First-principles data

B20 cobalt monosilicide [P2₁3, cubic] by OFR2 -> polycrystalline shear modulus G 126 GPa, isotropic Young's modulus 324 GPa, effective isotropic Poisson ratio 0.280, elastic tensor component C11 410 GPa, elastic tensor component C12 163 GPa, elastic tensor component C13 163 GPa [experiment: C11 345.3 GPa (single crystal, 300 K), C12 131.3 GPa (single crystal, 300 K)]
orthorhombic Nb₂ZrSb [Cmcm, orthorhombic] by r2SCAN meta-GGA -> atomic volume 20.3 Å^3/atom
Ni3Cu [P-6m2] by r2SCAN meta-GGA -> unscreened free-electron (Drude) plasma energy 6.23 eV, minimum principal-axis bare plasma energy ħω_p,min 5.38 eV, plasmonic quality factor −ε_1/ε_2 at 633 nm 0.58, absorptance averaged over the solar spectrum in the opaque limit 29 %, daylight transmittance of a 10 nm film 19 %, hyperbolic bandwidth 0.00 eV
triclinic C₇H₇ClN₂S [P1̄, triclinic] by r2SCAN+rVV10 -> ΔE(VB1–VB2) 0.01 eV
Fe3IrSi4 [R3], neutral Fe-on-Ir antisite, 32-atom cell by DFT (PBEsol) -> density of electronic states g(E) within roughly 0.4 eV on either side of the Fermi level 0.781 states/eV per atom, degree of spin polarisation around E_F 4.67 %, net spin magnetization integrated over the cell 3.276 μB, largest on-site spin moment 0.311 μB
PdPt2Cu [P4/mmm] by r2SCAN meta-GGA -> avg. Bader charge (Pd) 0.13 e, avg. Bader charge (Pt) -0.27 e, avg. Bader charge (Cu) 0.42 e
tetragonal LiRb₅O₂Te [P4/mmm, tetragonal], substitutional F impurity at the O site by r2SCAN+rVV10 with HSE06 band edges (remark: further charges may be stable) -> (0/+) thermodynamic transition level below the conduction band edge 0.10 eV
tetragonal AuAg₂CuLi₈Sb₄ [I4̄2m, tetragonal], gap: HSE06, wavelength: 365, period: 100, width: 30, height: 150 by r2SCAN with the gap of HSE06, with independent particles -> refractive index n of the film at 365 nm 3.98, k_film(365 nm) 2.31
cubic ZnNiAs [F4̄3m, cubic], spin-orbit: if heavy by r2SCAN with the coupling to phonons -> electronic heat capacity coefficient calculated with r2SCAN, after any correction for spin-orbit interaction 6.35 mJ/(mol K²)
cubic BeZn₃Se₄ [P4̄3m, cubic] by r2SCAN meta-GGA -> shear modulus μ 35 GPa, elastic modulus (E) 89 GPa
monoclinic Rh₃Ca [C2/m, monoclinic] by r2SCAN meta-GGA -> intensity reflection coefficient at 450 nm 63 %, intensity reflection coefficient at 550 nm 67 %, intensity reflection coefficient at 633 nm 69 %, intensity reflection coefficient at 650 nm 69 %
orthorhombic BeRb₂GeO₄ [Fddd, orthorhombic] by r2SCAN meta-GGA -> electron mass parallel to the a-axis 0.42 mₑ, electron effective mass along the b axis 0.45 mₑ, effective electron mass in the c direction 0.50 mₑ
ScIn2AlN4 [I-4] by PBEsol on HSE06 bands + SOC -> isotropically averaged electron mobility μ_e at 300 K 425.1 cm² V⁻¹ s⁻¹, basal-plane electron mobility at 300 K 445.9 cm² V⁻¹ s⁻¹, μ_e,∥c (300 K) 383.6 cm² V⁻¹ s⁻¹
monoclinic ZrLi₂KCsSe₄ [P2, monoclinic] by r2SCAN meta-GGA -> minimum optical phonon frequency ω_min at the Γ point (imaginary modes negative) 21.41 cm-1, ε_∞ (isotropic average) 3.779, mean long-wavelength refractive index 1.944
monoclinic Ge₃Te₄ [C2/m, monoclinic] by r2SCAN+rVV10 -> N_4s(E_F) of Ge in states/(eV·Ge atom) 0.17, N_4p(E_F) of Ge in states/(eV·Ge atom) 0.092, N_5s(E_F) of Te in states/(eV·Te atom) 0.010, N_5p(E_F) of Te in states/(eV·Te atom) 0.39
monoclinic UO₂(H₂AsO₄)₂·H₂O [C2/c, monoclinic] by HSE06 hybrid DFT -> computed direct gap E_g^dir 4.82 eV, computed band-gap energy (incl. SOC) 4.56 eV, computed minimum direct band gap with spin-orbit coupling 4.56 eV
triclinic C₇H₇BrN₂O [P1̄, triclinic] by r2SCAN+rVV10 -> CBM effective mass 2.40 mₑ
orthorhombic ZnMg₃O₄ [Pmmm, orthorhombic], substitutional Al impurity at the Zn site by r2SCAN with HSE06 band edges -> (0/+) thermodynamic transition level above the valence band edge 4.85 eV, (0/+) thermodynamic transition level below the conduction band edge 0.03 eV
tetragonal CuCsF₃ [I4/mcm, tetragonal] by r2SCAN meta-GGA -> atomic volume 16.4 Å^3/atom
triclinic C₂₂H₁₆Ag₄N₁₄O₁₂ [P1̄, triclinic] by r2SCAN+rVV10 -> E_hull 107 meV atom⁻¹, cohesive energy (E_coh) 5.15 eV atom⁻¹, density ρ 2.74 g/cm³
monoclinic YTlCs₂Cl₆ [P2₁/c, monoclinic] by r2SCAN + SOC -> valence-band spin splitting Δ_v 0.00 meV, k-linear spin-splitting coefficient of the valence band 0.00 eV Å, conduction-band spin splitting Δ_c 0.00 meV, linear spin-splitting coefficient of the conduction band 0.00 eV Å
ZnB12O14(OH)10 [P21/c], on the r2SCAN+rVV10 structure by G0W0@r2SCAN -> computed direct gap E_g^dir 9.52 eV
rhombohedral CdPb₃Se₂Te₂ [R3m, rhombohedral] by GW (G0W0@r2SCAN) -> computed E_g 0.91 eV
rock-salt GaTe [Fm-3m], Br substituting for Te, 1 in 27 by r2SCAN+SOC (remark: doubtful: it includes the strain energy of another functional's geometry) -> substitution energy E_sub -0.48 eV
monoclinic C₈H₁₀CdCl₂N₄ [Pc, monoclinic] by r2SCAN+rVV10 -> atomic volume 11.2 Å^3/atom
monoclinic AgCsTe₃ [C2/c, monoclinic] by r2SCAN+rVV10 -> V_zz at the Cs nucleus 2.88 ×10²¹ V/m², EFG asymmetry parameter η at the Cs site 0.30, Cs quadrupolar coupling constant C_Q (absolute value) 0.239 MHz, max. NQR freq. (Cs) 0.051 MHz, V_zz at the Ag nucleus -15.6 ×10²¹ V/m², EFG asymmetry parameter η at the Ag site 0.07
rhombohedral Al₆Ga₁₂Ge [R3̄, rhombohedral] by r2SCAN meta-GGA -> DOS(E_F) 0.36 per eV per atom
orthorhombic ScCuBi₂S₅ [Cmc2₁, orthorhombic], hole transport by r2SCAN + SOC (remark: The undoped crystal's own electrons and holes change the coefficient by 10 μV/K or more up to 10¹⁸ per cm³ at 600 K and up to 10¹⁹ at 900 K, and the second set's often at heavier doping and lower temperature too. Those values, of which some even have their sign reversed, hang on the gap, and on giving electrons and holes the same relaxation time. r2SCAN usually makes a gap too narrow) -> absolute Seebeck coefficient S(T = 600 K) at doping level N = 1e+18 cm⁻³ 619 μV K⁻¹, absolute Seebeck coefficient S(T = 600 K) at doping level N = 1e+19 cm⁻³ 444 μV K⁻¹, absolute Seebeck coefficient S(T = 600 K) at doping level N = 1e+20 cm⁻³ 249 μV K⁻¹, absolute Seebeck coefficient S(T = 600 K) at doping level N = 1e+21 cm⁻³ 97 μV K⁻¹
orthorhombic PtNi₂ [Cmcm, orthorhombic] by r2SCAN meta-GGA -> avg. Bader charge (Ni) 0.27 e, avg. Bader charge (Pt) -0.54 e
ZrSn2O6 [Pbcn] by r2SCAN meta-GGA -> magnetic moment per atom 0.00 μB per atom
KYW2O8 [C2/c] by r2SCAN meta-GGA -> m_e* (4° from [101̄]) 2.4 mₑ, m_e* (21° from [101]) 3.7 mₑ, electron effective mass along the b axis 21 mₑ
cubic Ru₂TiSc [Fm3̄m, cubic], (311) facet by r2SCAN meta-GGA -> surface energy γ 2.55 J/m^2